DFT results

tetragonal ordered AgIn0.5Ga0.5Se2 (I-4, #82) was studied in HSE06+D3, where its theoretical Eg^dir equals 1.26 eV, its mass density equals 5.85 g/cc and its energy above the lowest-energy combination of other phases equals 1 meV per atom. In experiments on AgIn0.5Ga0.5Se2 (alloy, I-42d), the band gap is 1.4 eV (optical transmission edge).
Within HSE06, monoclinic Rb2NaNpSe4 (P2/m, #10) is found to have a theoretical Eg^dir of 0.99 eV.
Within r2SCAN+U, monoclinic CeAl2PuO6 (C2, #5) is found to have a theoretical Eg^dir of 0.71 eV and a theoretical Eg (with SOC) of 0.44 eV.
Within HSE06, trigonal HfGe2N4 (P-3m1, #164) is found to have a theoretical Eg^dir of 2.61 eV.
Within HSE06, monoclinic Rb3UPu2S6 (C2/m, #12) is found to have a theoretical Eg^dir of 0.77 eV.
K2ZnSnO4 (I-4) was studied in HSE06, where its theoretical Eg^dir equals 3.47 eV, its theoretical Eg (with SOC) equals 3.47 eV and its theoretical lowest direct energy gap with spin–orbit effects equals 3.47 eV.
monoclinic Ba2CoInO5 (P21, #4) was studied in r2SCAN+U, where its theoretical Eg^dir equals 2.05 eV.
C18H19NO (P-1) was studied in r2SCAN+rVV10, where its theoretical Eg^dir equals 3.46 eV.
orthorhombic Li2Fe2SiO6 (C222, #21) was studied in HSE06, where its theoretical Eg^dir equals 4.54 eV.
Within r2SCAN+U, rhombohedral FeV6Sb3O24 (R3, #146) is found to have a theoretical Eg^dir of 2.84 eV and a theoretical Eg (with SOC) of 2.74 eV.
Within HSE06, zinc-blende beryllium polonide is found to have a theoretical Eg^dir of 2.52 eV.
triclinic GdNb2O6 (P-1, #2) was studied in HSE06, where its theoretical Eg^dir equals 1.42 eV and its theoretical Eg (with SOC) equals 1.42 eV.